First-principles data

- Cd7Se6Te (R3m): Stillinger-Weber (force field) (remark: without LO-TO splitting) highest-frequency Γ mode without LO–TO splitting 256 cm^-1
- Sr2HoRuO6 (P21/c): r2SCAN (remark: without LO-TO splitting) highest-frequency Γ mode without LO–TO splitting 767 cm^-1
- HfTa2CrC3 (R3m): PET-OMat-S (machine-learned potential) (remark: without LO-TO splitting) highest-frequency Γ mode without LO–TO splitting 706 cm^-1
- Ti-Pt compound TiPt$_{8}$ (#139): r2SCAN (remark: without LO-TO splitting) highest-frequency Γ mode without LO–TO splitting 218 cm^-1
- Al1 Bi1 In1 P1 (#115): PBEsol (remark: without LO-TO splitting) highest-frequency Γ mode without LO–TO splitting 351 cm^-1
- Ag2 Ba1 Ge1 S1 Se3 (#8): r2SCAN+rVV10 (remark: has imaginary modes; without LO-TO splitting) highest-frequency Γ mode without LO–TO splitting 377 cm^-1
- yttrium platinum phosphide (YPt$_{3}$P) (#99), under biaxial strain of -3% in the (001) plane, other dimensions fixed: r2SCAN (remark: without LO-TO splitting) highest-frequency Γ mode without LO–TO splitting 484 cm^-1
- Sr7Y6SF30 (R-3): r2SCAN (remark: without LO-TO splitting) highest-frequency Γ mode without LO–TO splitting 464 cm^-1
- gold aluminum gallium selenide (Au$_{2}$AlGaSe$_{4}$) (#23): PET-MAD-S 1.6+D3(BJ) (machine-learned potential) (remark: without LO-TO splitting) highest-frequency Γ mode without LO–TO splitting 387 cm^-1
- barium strontium zinc germanide (BaSrZnGe) (#38): HSE12s (remark: without LO-TO splitting) highest-frequency Γ mode without LO–TO splitting 166 cm^-1
- Zn3Sb4O6F6 (I-43m): r2SCAN (remark: has imaginary modes; without LO-TO splitting) highest-frequency Γ mode without LO–TO splitting 719 cm^-1
- Cs1 K2 O4 Sb1 (#82): LDA (remark: without LO-TO splitting) highest-frequency Γ mode without LO–TO splitting 686 cm^-1
- Pd-Mn compound Pd$_{3}$Mn$_{7}$ (#12): PET-OMat-S (machine-learned potential) (remark: without LO-TO splitting) highest-frequency Γ mode without LO–TO splitting 236 cm^-1
- Nb-W compound NbW$_{3}$ (#71): r2SCAN (remark: without LO-TO splitting) highest-frequency Γ mode without LO–TO splitting 264 cm^-1
- wurtzite BeO (P63mc), +2% biaxial strain in the (10-10) plane: LDA (remark: without LO-TO splitting) highest-frequency Γ mode without LO–TO splitting 874 cm^-1 [experimental value: unstrained BeO (bromellite, P63mc): highest zone-centre phonon = 1097 cm⁻¹ (Raman)]
- rutile iridium(IV) oxide, -1% uniaxial strain parallel to [100]: PET-OMAD-S (machine-learned potential) (remark: without LO-TO splitting) highest-frequency Γ mode without LO–TO splitting 772 cm^-1 [experimental value: unstrained IrO2 (rutile, P42/mnm): highest zone-centre phonon = 752 cm⁻¹ (A1g, highest of Raman-active modes only, Raman scattering)]
- ruthenium oxide (Ru$_{2}$O$_{5}$) (#12): PET-OMat-S (machine-learned potential) (remark: without LO-TO splitting) highest-frequency Γ mode without LO–TO splitting 766 cm^-1
- copper cadmium indium selenide (CuCd$_{2}$InSe$_{4}$) (#8): LDA (remark: without LO-TO splitting) highest-frequency Γ mode without LO–TO splitting 212 cm^-1
- Ta-Zr compound Ta$_{5}$Zr (#65), using the Ta$_{5}$Nb cell parameters: PET-OMat-S (machine-learned potential) (remark: without LO-TO splitting) highest-frequency Γ mode without LO–TO splitting 184 cm^-1
- Bi2SiO5 (C2/c): r2SCAN (remark: without LO-TO splitting) highest-frequency Γ mode without LO–TO splitting 941 cm^-1
- P2S3 (Pnma): PET-OMat-S+D3(BJ) (machine-learned potential) (remark: without LO-TO splitting) highest-frequency Γ mode without LO–TO splitting 521 cm^-1
- Pb1 S2 Se2 Ti1 (#156), using the SnTiS$_{2}$Se$_{2}$ cell parameters: rVV10 (remark: without LO-TO splitting) highest-frequency Γ mode without LO–TO splitting 296 cm^-1
- zincblende indium monophosphide (#216), shear strain of +3.6% between the [001] and [110] directions: HSEsol (remark: without LO-TO splitting) highest-frequency Γ mode without LO–TO splitting 312 cm^-1 [experimental value: unstrained InP (zinc blende, F-43m): highest zone-centre phonon = 302 cm⁻¹ (confocal micro-Raman)]
- yttrium nickel boride (YNi$_{3}$B$_{2}$) (#191): vdW-DF2 (remark: without LO-TO splitting) highest-frequency Γ mode without LO–TO splitting 485 cm^-1
- manganese rhodium telluride (MnRhTe) (#216): LDA (remark: without LO-TO splitting) highest-frequency Γ mode without LO–TO splitting 215 cm^-1
- Bi1 Cl1 Hg3 I2 (#6): r2SCAN (remark: without LO-TO splitting) highest-frequency Γ mode without LO–TO splitting 193 cm^-1
- barium cadmium lanthanum oxide (BaCdLa$_{2}$O$_{5}$) (#71): PBEsol (remark: without LO-TO splitting) highest-frequency Γ mode without LO–TO splitting 756 cm^-1
- calcium magnesium telluride (CaMgTe$_{2}$) (#166): PBEsol (remark: without LO-TO splitting) highest-frequency Γ mode without LO–TO splitting 246 cm^-1
- C1 Cr1 N1 Ti1 (#160), at 7.5 gigapascals: r2SCAN (remark: without LO-TO splitting) highest-frequency Γ mode without LO–TO splitting 713 cm^-1
- W-Mo-Ga compound W$_{2}$MoGa$_{2}$ (#127): PET-OMAD-S (machine-learned potential) (remark: without LO-TO splitting) highest-frequency Γ mode without LO–TO splitting 315 cm^-1
- La-Ti-Cu-Ni compound LaTiCu$_{2}$Ni$_{2}$ (#164): PET-OMat-S (machine-learned potential) (remark: without LO-TO splitting) highest-frequency Γ mode without LO–TO splitting 242 cm^-1
- Al3 Ge1 N5 Zn1 (#4): r2SCAN (remark: without LO-TO splitting) highest-frequency Γ mode without LO–TO splitting 888 cm^-1